First-principles data

formula & symmetry & method & remark & ratio of bulk to shear moduli (K/G) & P-wave velocity V$_P$ [km/s] & transverse sound velocity [km/s] & mean sound velocity v$_m$ [km/s] & Debye characteristic temperature [K] & minimum lattice thermal conductivity [W/mK] & experimental value \\
\hline
FeCoAl$_2$ & I4/mmm & DFT (r2SCAN) & metallic, and in good metals electrons carry most of the heat & 1.42 & 7.20 & 4.34 & 4.80 & 626 & 1.7 & - \\
Ba$_6$AgAu$_2$N & R3 & DFT (r2SCAN) & metallic, and in good metals electrons carry most of the heat & 3.13 & 2.41 & 1.14 & 1.28 & 112 & 0.22 & - \\
ScZr$_2$NiCu$_2$Ga$_3$ & Amm2 & DFT (r2SCAN) & metallic, and in good metals electrons carry most of the heat & 2.77 & 5.19 & 2.56 & 2.88 & 340 & 0.91 & - \\
TbRh3C & Pm-3m & DFT (r2SCAN) & metallic, and in good metals electrons carry most of the heat & 2.63 & 5.39 & 2.71 & 3.04 & 372 & 1.0 & - \\
BaAl2 & Imma & DFT (r2SCAN) & metallic, and in good metals electrons carry most of the heat & 1.14 & 4.59 & 2.92 & 3.21 & 318 & 0.64 & - \\
CuNi2Ti3(PO4)6 & P1 & r2SCAN+U & - & 2.68 & 7.77 & 3.88 & 4.35 & 567 & 1.7 & - \\
UIr2 & Fd-3m & DFT (r2SCAN) & metallic, and in good metals electrons carry most of the heat & 2.13 & 4.23 & 2.27 & 2.54 & 290 & 0.72 & Debye temperature 227 K (polycrystal, calorimetric, T^3 term of the specific heat) \\
Ba$_2$Pt$_2$In & C2/c & DFT (r2SCAN) & metallic, and in good metals electrons carry most of the heat & 2.63 & 3.05 & 1.53 & 1.72 & 169 & 0.37 & - \\
ZnIn$_8$ & I4/mmm & DFT (r2SCAN) & metallic, and in good metals electrons carry most of the heat & 7.06 & 2.70 & 0.93 & 1.06 & 108 & 0.30 & - \\
Mg$_2$Ir$_5$BeB$_2$ & P4/mbm & DFT (r2SCAN) & metallic, and in good metals electrons carry most of the heat & 2.09 & 5.26 & 2.85 & 3.18 & 411 & 1.1 & - \\
Ni$_2$InGa$_2$ & P$\bar{3}$m1 & DFT (r2SCAN) & metallic, and in good metals electrons carry most of the heat & 2.30 & 4.94 & 2.59 & 2.90 & 349 & 0.92 & - \\
AgZn$_2$WO$_6$ & P1 & DFT (r2SCAN) & - & 2.32 & 4.63 & 2.42 & 2.71 & 350 & 0.99 & - \\
LaIrPtAl$_2$ & P4/nmm & DFT (r2SCAN) & metallic, and in good metals electrons carry most of the heat & 3.06 & 4.34 & 2.07 & 2.33 & 259 & 0.66 & - \\
Be2(BO3)F & R-3c & DFT (r2SCAN) & - & 2.31 & 9.62 & 5.04 & 5.64 & 776 & 2.3 & - \\
FeRh5Al6 & Immm & DFT (r2SCAN) & metallic, and in good metals electrons carry most of the heat & 1.60 & 6.87 & 4.01 & 4.45 & 564 & 1.5 & - \\
Ca$_3$Ga$_2$Al$_4$ & C2/m & DFT (r2SCAN) & metallic, and in good metals electrons carry most of the heat & 1.31 & 5.83 & 3.58 & 3.95 & 416 & 0.90 & - \\